{"formula": "Y2CH2", "sg": "P-3m1", "xc": "r²SCAN", "remark": "only rough, in a semimetal", "middle principal plasma frequency normalised by the highest": 0.82}
{"formula": "SrLaNiRuO6", "sg": "Pc", "case": "calculated at 300 K", "xc": "r²SCAN+U", "third- to second-order force ratio F3/F2 in percent at classical thermal displacements": 16, "percent of heat-carrying phonon scattering due to four-phonon processes": 6, "coherence contribution to lattice thermal conductivity in percent": 10}
{"formula": "PbSnS2", "sg": "Amm2", "case": "+2% biaxial strain in the (001) plane", "xc": "TASK", "orientationally averaged effective hole mass (harmonic average) [m_e]": 0.254}
{"formula": "GaSb/CdMgSe (93.75% Cd) heterostructure on a (110) GaSb substrate", "xc": "HSE06 with spin–orbit coupling", "remark": "this method failed a lab check: barrier for electrons", "electron barrier from GaSb into Cd0.9375Mg0.0625Se [eV]": -0.647}
{"formula": "wurtzite zinc telluride", "xc": "bond-order (force field)", "remark": "without LO-TO splitting", "highest-frequency Γ mode without LO–TO splitting [cm-1]": 242, "measured": "ZnTe (zinc blende, F-43m): highest zone-centre phonon = 177 cm⁻¹ (single crystal, 300 K, off-resonance Raman)"}
{"formula": "NaLiFe2Cl8", "sg": "I-4m2", "xc": "HSE", "magnitude of the largest Fe magnetic moment within atomic spheres [μB]": 3.94, "magnitude of the largest Cl magnetic moment within atomic spheres [μB]": 0.14}
{"formula": "ScSbTe3", "sg": "R3m", "xc": "r²SCAN+D3", "exfoliation energy normalised by in-plane area [meV/Å²]": 26.1}
{"formula": "MgZnSe2", "sg": "P-4m2", "case": "selenium-on-zinc antisite defect, growth conditions giving the lowest defect formation energy", "xc": "r²SCAN+rVV10 with HSE06 band edges", "formation energy (charge +2, Fermi level at VBM) [eV]": 0.57, "formation energy (charge +1, Fermi level at VBM) [eV]": 0.92, "formation energy (charge 0, Fermi level at VBM) [eV]": 1.71, "formation energy (charge -1, Fermi level at VBM) [eV]": 3.62, "formation energy (charge -2, Fermi level at VBM) [eV]": 5.52}
{"formula": "(100) Cu7Ga8Se16 surface", "sg": "P-4", "xc": "r²SCAN", "remark": "on the first side of (100), O next to Ga, H to Se", "H2O dissociation barrier relative to the adsorbed molecule at the r2SCAN level [eV]": 0.77, "r2SCAN transition-state energy for H2O dissociation [eV]": -0.12, "r2SCAN dissociative adsorption energy of H2O (adjacent fragments) [eV]": -0.18}
{"formula": "Hg3ZrS2Cl6", "sg": "P21/c", "xc": "r²SCAN+rVV10", "√⟨u²⟩ per Cartesian component for Hg at 298 K [angstrom]": 0.157, "√⟨u²⟩ per Cartesian component for Zr at 298 K [angstrom]": 0.120, "√⟨u²⟩ per Cartesian component for S at 298 K [angstrom]": 0.140, "√⟨u²⟩ per Cartesian component for Cl at 298 K [angstrom]": 0.166}
{"formula": "Y12Ni5Al", "sg": "Immm", "xc": "r²SCAN", "g(EF) [per eV per atom]": 0.93}
{"formula": "Ca2CuZn4Si3", "sg": "P-4m2", "xc": "r²SCAN", "enthalpy of formation [eV per atom]": -0.32}
{"formula": "K2Ir(NH3)Cl5", "sg": "Pnma", "xc": "r²SCAN with spin–orbit coupling", "spin splitting ΔEVB [meV]": 0.00, "VB spin-splitting coefficient α [eV Å]": 0.00, "conduction-electron spin splitting [meV]": 0.00, "conduction-band spin-splitting coefficient α [eV Å]": 0.00}
{"formula": "antifluorite K2O", "sg": "Fm-3m", "xc": "HSE06, on the structure from r²SCAN+rVV10, of the electrons alone, at long wavelengths", "optical birefringence from the HSE06 hybrid functional": 0.000, "HSE06 refractive index": 1.649}
{"formula": "Sc2PtGa3", "sg": "P3m1", "xc": "r²SCAN", "calculated band gap including spin-orbit coupling [eV]": 0.00}
{"formula": "V2Fe3Zn", "sg": "P4/mmm", "xc": "r²SCAN with spin–orbit coupling", "local orbital moment on V for spin quantisation along the c axis [μB]": -0.019, "V orbital moment for magnetization along the a axis [μB]": -0.022}
{"formula": "90HfO2·10SiO2 glass", "xc": "r²SCAN+rVV10", "remark": "a learned potential made the glass", "material density [g/cm³]": 8.672, "elastic modulus (E) [GPa]": 148.324, "average cation coordination": 6.060, "average bond length [angstrom]": 2.070, "ΔE_form [eV per atom]": -3.646}
{"formula": "Ca2LaYTe4", "sg": "P2/m", "xc": "r²SCAN+rVV10", "elastic stiffness C11 [GPa]": 88.9, "elastic stiffness C12 [GPa]": 26.3, "elastic stiffness C13 [GPa]": 39.9, "elastic stiffness C22 [GPa]": 89.1, "elastic stiffness C23 [GPa]": 39.9, "elastic stiffness C33 [GPa]": 75.3}
{"formula": "KSc(CN2)2", "sg": "Pbcn", "case": "temperature: 300", "xc": "HSE", "κL along c at 300 K (HSE06, phonon BTE) [W/m·K]": 2.85}
{"formula": "neodymium aluminum oxide perovskite", "sg": "R-3c", "case": "calculated at 600 K", "xc": "r²SCAN", "a-axis lattice thermal conductivity of a single 100 nm grain [W/m·K]": 3.6, "phonon thermal conductivity in the b direction inside one 100 nm grain [W/m·K]": 3.6, "lattice contribution to the thermal conductivity along c within one grain of size 100 nm [W/m·K]": 4.9}
{"formula": "VMoMn4", "sg": "C2", "xc": "r²SCAN", "remark": "metallic, and in good metals electrons carry most of the heat", "bulk modulus divided by modulus of rigidity": 1.17, "longitudinal sound velocity [km s⁻¹]": 5.24, "vt [km s⁻¹]": 3.31, "Debye sound velocity vD [km s⁻¹]": 3.64, "θD [K]": 455, "κL,min [W/m·K]": 1.2}
{"formula": "HgCdO2", "sg": "R-3m", "case": "lithium substitutional on cadmium", "xc": "r²SCAN with HSE06 band edges", "acceptor level (0/−1) above Ev [eV]": 0.23, "acceptor level (0/−1) below Ec [eV]": 1.69}
{"formula": "RbNa5Be8O11", "sg": "P-1", "xc": "r²SCAN", "√⟨u_a²⟩ of Be at 298 K [angstrom]": 0.078, "square root of the b-axis mean-square displacement of Be at 298 K [angstrom]": 0.079, "root mean square atomic displacement (Be, ∥ c, 298 K) [angstrom]": 0.099, "√⟨u_a²⟩ of O at 298 K [angstrom]": 0.080, "square root of the b-axis mean-square displacement of O at 298 K [angstrom]": 0.082, "root mean square atomic displacement (O, ∥ c, 298 K) [angstrom]": 0.115}
{"formula": "La6RhPd3", "sg": "P21/c", "xc": "r²SCAN", "shortest La–Rh distance [angstrom]": 2.78, "shortest La–Pd distance [angstrom]": 2.88}